Computed values

Calculations on Ti3C2S [P63/mmc] with r2SCAN yield an energy of formation of -1.28 eV per atom.
With r2SCAN, we obtain for the Ba5 Ir6 O18(100) surface [Im$\bar{3}$] (remark: perhaps lowered by a distortion) a surface energy of 0.93 J/m².
Calculations on Al7 Co3 Ni2 Pt2 [P2/m] (shear strain of +4.5% between the [010] and [100] directions) with r2SCAN yield a density of states within about 0.4 eV of the Fermi level of 0.288 states/eV per atom, a spin polarisation near the Fermi level of 2.12 % and a largest spin moment on one atom of 1.172 μB.
Calculations on a K interstitial ($\mathrm{K_{i}}$) in At5 Br3 K8 [R$\bar{3}$m] (growth conditions giving the lowest defect formation energy) with r2SCAN+rVV10 with HSE06 band edges (remark: further charges may be stable) yield a formation energy with Fermi level at valence band top (charge +1) of -2.15 eV and a formation energy with Fermi level at valence band top (charge -1) of 6.32 eV.
Calculations on Ag1 B3 O5 [Pna2$_1$] with r2SCAN yield an elastic constant (C11) of 169 GPa, an elastic constant (C12) of 113 GPa, an elastic constant (C13) of 97.2 GPa, an elastic constant (C22) of 287 GPa, an elastic constant (C23) of 87.2 GPa and an elastic constant (C33) of 165 GPa.
Calculations on Al1 B2 P3 [P3m1] (at 8 gigapascals) with PBE0-1/3 yield a calculated band gap of 1.69 eV.
With r2SCAN+rVV10, we obtain for Cl6 Li1 Ru1 Tl1 [P312] a distance to the next valence band of its spin of 0.45 eV.
Calculations on C$_4$H$_8$Cl$_3$GaO [P2$_1$/m] with r2SCAN+rVV10 yield a volume of 12.4 Å³ per atom. In the lab, C4H8Cl3GaO (P21/m) shows a volume of 13.33 Å³/atom (173 K, diffraction).